For phosphorus, the atomic electron affinity is 0.75 eV. The atomic electron affinity of sulfur is 2.08 eV. For chlorine, the atomic electron affinity is 3.61 eV. What is the atomic electron affinity of argon? It is zero or negative, since the atom doesn't bind an extra electron. Potassium's atomic electron affinity is 0.50 eV. The atomic electron affinity of calcium is 0.025 eV. In the gas phase, scandium has an atomic electron affinity of 0.18 eV as a free atom. The atomic electron affinity of titanium is 0.076 eV. The atomic electron affinity of vanadium is 0.53 eV. In the gas phase, chromium has an atomic electron affinity of 0.68 eV as a free atom.